DFT results

crystal & symmetry & system & functional & remark & result & experiment \\
\hline
Au₂IBr & I4₁md & - & r²SCAN+rVV10 & - & volume 30.6 Å³/atom & - \\
nickeline (nickel arsenide) & - & - & r²SCAN+rVV10 & doubtful & mean Fermi velocity 6.043 10⁵ m/s & - \\
Cu₃FePdO₈ & C2 & - & DFT (r2SCAN) & - & net magnetic moment 0.00 μB/atom & - \\
MgHf₂N₂Se₂ & R-3m & - & DFT (PBE) & - & density 8.13 g/cm³; energy above competing phases 33 meV/atom; cohesive energy 5.79 eV/atom & - \\
KRhO₂ & R-3m & - & DFT (r2SCAN) & - & net magnetic moment 0.00 μB/atom & - \\
antifluorite rubidium selenide & - & +2.4% biaxial strain in the (001) plane, other dimensions held & HSE06@PBE & - & calculated band gap 2.54 eV & - \\
KLi₂P & Pmmn & - & hybrid DFT (HSE06) & - & calculated least direct gap 1.68 eV; density 1.61 g/cm³; energy above competing phases -14 meV/atom & - \\
TaVGe & P3m1 & - & PET-MAD-S 1.6 (machine-learned potential) & - & elastic constant C44 73.94 GPa; Poisson's ratio (Hill average) 0.368; longitudinal speed of sound in a polycrystal 4.696 km/s; transverse speed of sound in a polycrystal 2.144 km/s; elastic Debye temperature 284.7 K & - \\
Ca₂LuAgSe₄ & Cmmm & element: Ag & PBEsol, harmonic & - & lowest optical phonon at Γ (negative if imaginary) by PBEsol -8 cm⁻¹; highest phonon at Γ without the LO shift by PBEsol 243 cm⁻¹; lowest phonon among the waves that double the cell (negative if imaginary) by PBEsol -18 cm⁻¹; most imaginary phonon (negative, or 0 if there is none) by PBEsol -18 cm⁻¹; top of the phonon spectrum by PBEsol 253 cm⁻¹ & - \\
K₂TeCl₄ & P4/mmm & - & DFT (r2SCAN) & - & net magnetic moment 0.00 μB/atom & - \\
LaCo2Ge2 & I4/mmm & - & DFT (r2SCAN) & - & largest atomic moment 1.10 μB; magnetisation 0.00 T; size of the spin polarisation at Fermi level 0.0 %; lead of parallel spins over the best other order -24 meV per magnetic atom & - \\
WSe2, doped with 10^17.1 cm⁻³ Nb, grown at 600 °C with anion share 0.3 and 10^−3.5 bar of hydrogen, annealed at 425 °C & - & - & VASP (PBEsol) & in holes, at the solubility limit & log10 of the doping limit per cm³ 20.92 & - \\
SrGaSn & P3m1 & - & DFT (r2SCAN) & - & share of sunlight that a flat surface absorbs 55 %; plasmonic quality −ε1/ε2 at 633 nm 0.00; reflectance at 633 nm 51 %; transmittance of daylight through a film 10 nm thick 29 % & - \\
hawleyite (cadmium sulphide) & - & -1.2% biaxial strain in the (001) plane & DFT (PBEsol) & without LO-TO splitting & highest zone-center phonon frequency 242 cm-1 & CdS (F-43m): highest zone-centre phonon = 246 cm⁻¹ (film, 4.1 nm, 100 K, in situ resonant Raman) \\
LiBeN & P4/nmm & - & DFT (r2SCAN) & - & net magnetic moment 0.00 μB/atom & - \\
SrNiSb & P-6m2 & wavelength: 633, thickness: 10 & r²SCAN, from the optical spectrum & - & plasma energy of the free electrons 4.12 eV & - \\
Ni₃Pt & I4/mmm & - & DFT (PBE) & - & density 12.63 g/cm³; energy above competing phases -24 meV/atom; cohesive energy 5.02 eV/atom; states at Fermi level 1.51 per eV per atom & - \\
VZn₃ & Pm-3m & at 2 GPa & PET-OMAD-S (machine-learned potential) & - & volume 13.1 Å³/atom & VZn3 (Pm-3m) at ambient pressure: volume = 14.24 Å³/atom (diffraction) \\
TaMnCo₂ & P3m1 & - & DFT (r2SCAN) & - & formation energy -0.12 eV/atom & - \\
Cs₂SrTa₂O₇ & I4/mmm & - & r²SCAN+rVV10 & - & density 7.21 g/cm³; energy above competing phases -37 meV/atom; cohesive energy 6.37 eV/atom & - \\
CaScRh3Si & R-3m & - & DFT (r2SCAN) & - & density 7.14 g/cm³; energy above competing phases 47 meV/atom; cohesive energy 5.37 eV/atom; states at Fermi level 0.51 per eV per atom & - \\
cubic dicalcium silicide & - & - & DFT (r2SCAN) & - & volume 30.7 Å³/atom & - \\
aluminum arsenide & - & +2.25% uniaxial strain along [111] & DFT (PBE) & - & volume 23.8 Å³/atom & unstrained AlAs (F-43m): volume = 22.67 Å³/atom (diffraction) \\
Li₂HgSiTe₄ & I-4 & - & r²SCAN+rVV10 & - & net magnetic moment 0.00 μB/atom & - \\
LaInH₆ & R-3 & temperature: 300, bands: hse06, carriers: holes, doping: 19 & r²SCAN's bands fitted to HSE06's (with spin-orbit coupling) & - & band gap of the bands used, in HSE06 with spin-orbit coupling 2.57 eV & - \\
half-doped LSMO & I4/mmm & - & DFT (r2SCAN) & - & largest atomic moment 2.96 μB; magnetisation 0.72 T; size of the spin polarisation at Fermi level 100 %; lead of parallel spins over the best other order 16 meV per magnetic atom & - \\
Li₄CoFe₂O₇ & C2 & - & r²SCAN+U & - & formation energy -1.76 eV/atom & - \\
AgPdF₃ & Pnma & - & DFT (r2SCAN) & - & volume 14.0 Å³/atom & - \\
BaSrZrTiO6 & Pmm2 & 2 + 2 superlattice & MACE-MPA-0 (machine-learned potential) & - & formation energy -3.30 eV/atom & - \\
NiAs-type nickel bismuthide & - & - & DFT (r2SCAN) & - & volume 19.2 Å³/atom & - \\
thallium tetrathiophosphate & R3m & - & r²SCAN+rVV10 & - & density 6.35 g/cm³; cohesive energy 3.36 eV/atom & Tl3PS4 (K3PS4 type, Pnma): density = 6.04 g/cm³ (X-ray density, X-ray diffraction) \\
Li₄Mn₄NiAs₄ & Cm & - & DFT (r2SCAN) & - & density 4.69 g/cm³; cohesive energy 3.26 eV/atom & - \\